DFT results

Calculations on orthorhombic ordered LaIn₀.₂₅Al₀.₇₅ [No. 38] with r2SCAN yield a V/N of 27.5 Å³ per atom. Calculations on orthorhombic SrFeSi₂O₆ [No. 63] with r2SCAN+U yield a theoretical energy band gap of 3.39 eV. When BaBe(PO4)F (babefphite) is measured, the density is 4.31 g/cm³. With r2SCAN, we obtain for monoclinic BaBe(PO₄)F [No. 9] a ρ of 4.34 g/cm3, a ΔE vs. competing phases of -19 meV per atom and an energy of cohesion of 5.86 eV/atom. With PET-OMAD-S (machine-learned potential), we obtain for cubic perovskite barium metastannate a minimum optical phonon frequency ω_min at the Γ point (imaginary modes negative) of 120.0 cm⁻¹. Calculations on tetragonal Sc₂MnIr₅B₂ [No. 127] with r2SCAN yield a ρ of 13.97 g/cm3, a ΔE vs. competing phases of -47 meV per atom, an energy of cohesion of 6.79 eV/atom and a DOS at EF of 0.28 per eV per atom. With r2SCAN+D4, we obtain for monoclinic Ti(SCN)₂Cl₂ [No. 14] an E_form of -0.59 eV/atom. With r2SCAN+rVV10, we obtain for Ba5In2Sb [I4/mcm] (remark: the magnetic order is undecided) a largest local moment of 0.07 μ_B, a magnetic polarization J of 0.04 T, an absolute DOS spin polarization at EF of 17 % and a ferromagnetic stabilization energy relative to the lowest competing magnetic order of 3.7 meV per magnetic atom. Measurements on Mg2Si (Fm-3m) find a smallest direct gap of 2.27 eV (antifluorite, E0 transition at k = 0, tentative assignment, electroreflectance). Calculations on β-dimagnesium silicide with LDA yield a theoretical lowest direct bandgap of 1.812 eV. Calculations on cubic Pa₃Ir₃Sb₄ [No. 220] with r2SCAN+rVV10 yield a modulus of elasticity in shear of 70 GPa and an E of 182 GPa. Calculations on Li3Ca4RhN4 [Cmmm] with r2SCAN yield a bulk resistivity at room temperature of 12.3 μΩ·cm. In experiments on unstrained AlAs (cubic, F-43m), the band gap is 2.16 eV (indirect). Calculations on zinc-blende AlAs [F-43m] (+1.5% uniaxial strain along [001]) with PBE0 yield a theoretical energy band gap of 2.74 eV. Calculations on rhombohedral PbSnSeTe [No. 160] with PET-OMAD-S (machine-learned potential) yield a minimum optical phonon frequency ω_min at the Γ point (imaginary modes negative) of 39.66 cm⁻¹. With PBEsol, we obtain for rhombohedral Sn₂AsSe [No. 166] a ρ of 6.61 g/cm3 and a DOS at EF of 0.59 per eV per atom. Calculations on trigonal BeZnS₂ [No. 156] (uniaxial strain ∥ [0001]: -1%) with PBE0@PBE yield a theoretical lowest direct bandgap of 5.329 eV. Calculations on rhombohedral AgHF₂ (silver hydrogen difluoride) [No. 166] with PBE+D4 yield a static dielectric constant κ of 8.0. With PBEsol, we obtain for hexagonal GdCo₃B₂ [No. 191] a mean linear thermal expansion coefficient at 300 K (full QHA, PBEsol) of 8.2 ppm/°C and a fraction of the positive thermal expansion canceled by negative-Grüneisen modes at 300 K (PBEsol) of 0.0 %. With r2SCAN+rVV10, we obtain for trigonal Y₂ZnMn₂N₄ [No. 156] a net magnetization of 0.00 μB/atom. With HSE06, we obtain for half-Heusler LiCaAs [F-43m] a net magnetization of 0.00 μB/atom. Calculations on Hf2TiC3 [P-3m1] with PBEsol yield an in-plane ρλ product of 26.51 10⁻¹⁶ Ω m², an out-of-plane (c-axis) ρλ product of 22.82 10⁻¹⁶ Ω m², a Poisson's ratio (Voigt–Reuss–Hill average) of 0.204, a polycrystalline longitudinal sound velocity of 6.840 km/s, a polycrystalline shear wave velocity of 4.170 km/s and a Debye temperature (elastic) of 608.0 K. Calculations on hexagonal NbW₃Se₈ [No. 187] ((0001) biaxial strain, ε∥ = +3%, ε⊥ = 0) with rVV10 yield a minimum optical phonon frequency ω_min at the Γ point (imaginary modes negative) of 11.97 cm⁻¹. Calculations on tetragonal La₆Mn₄Co₉Sb [No. 140] with r2SCAN yield a ρ of 7.12 g/cm3, an energy of cohesion of 4.29 eV/atom and a DOS at EF of 0.877 per eV per atom. Calculations on tetragonal Zr₅Ir₈Pt₂Cu₅ [No. 83] with r2SCAN yield a V/N of 15.1 Å³ per atom. Calculations on hexagonal Be (beryllium) [No. 194] (+2.4% axial strain along [0001] at fixed cross-section) with LDA yield a N(E) within ~0.2 eV of EF of 0.057 states/eV per atom, a Drude plasma energy ħω_p averaged over directions of 5.221 eV, a Drude ħω_p (ab-plane component) of 5.589 eV, a bare c-axis plasma frequency ωp,c of 4.393 eV, a direction-averaged ρλ of 22.35 10⁻¹⁶ Ω m² and an in-plane ρλ product of 19.99 10⁻¹⁶ Ω m². As measured, NbSiAs (P4/nmm) has a volume of 16.04 Å³/atom (diffraction). With PBE, we obtain for tetragonal NbSiAs [No. 129] a V/N of 16.4 Å³ per atom. With MEAM (force field), we obtain for wurtzite AlN [P63mc] (+2% biaxial strain in the (0001) plane, other dimensions held) a strain-induced change in total energy of 13.04 meV per atom and a mean biaxial stress (tension positive) of 9.507 GPa. Calculations on hexagonal Ti₃Co₃GeSi₂ [No. 189] with MACE-MPA-0 (machine-learned potential) yield a minimum optical phonon frequency ω_min at the Γ point (imaginary modes negative) of 97.63 cm⁻¹. With PBE, we obtain for CdPbF4 [P4/mmm] (remark: doubtful: the cell and its end members may not have kept one structure) a PbF₂–CdF₂ mixing energy (Fm3̄m endmembers as reference) of 15.94 meV per atom. With vdW-DF-cx, we obtain for trigonal LiGeN [No. 156] a theoretical energy band gap of 1.28 eV. Calculations on orthorhombic VB (vanadium monoboride) [No. 63] (in the unit cell of MoB) with LDA yield a N(E) within ~0.2 eV of EF of 0.377 states/eV per atom and an average vF of 3.376 10⁵ m/s. With r2SCAN, we obtain for monoclinic KYMn₂Te₄ [No. 8] a theoretical direct gap Eg^dir of 1.50 eV. Calculations on trigonal TaVC₂ [No. 156] (in the unit cell of TaSiC₂) with r2SCAN yield a N(E) within ~0.2 eV of EF of 0.722 states/eV per atom, an average vF of 3.471 10⁵ m/s, a Drude plasma energy ħω_p averaged over directions of 4.932 eV, a Drude ħω_p (ab-plane component) of 3.824 eV, a bare c-axis plasma frequency ωp,c of 6.613 eV and a direction-averaged ρλ of 8.654 10⁻¹⁶ Ω m². Calculations on Na2CrSiSe4 [Pc] with PBE yield a largest local moment of 3.28 μ_B, a magnetic polarization J of 0.00 T and a ferromagnetic stabilization energy relative to the lowest competing magnetic order of -11 meV per magnetic atom.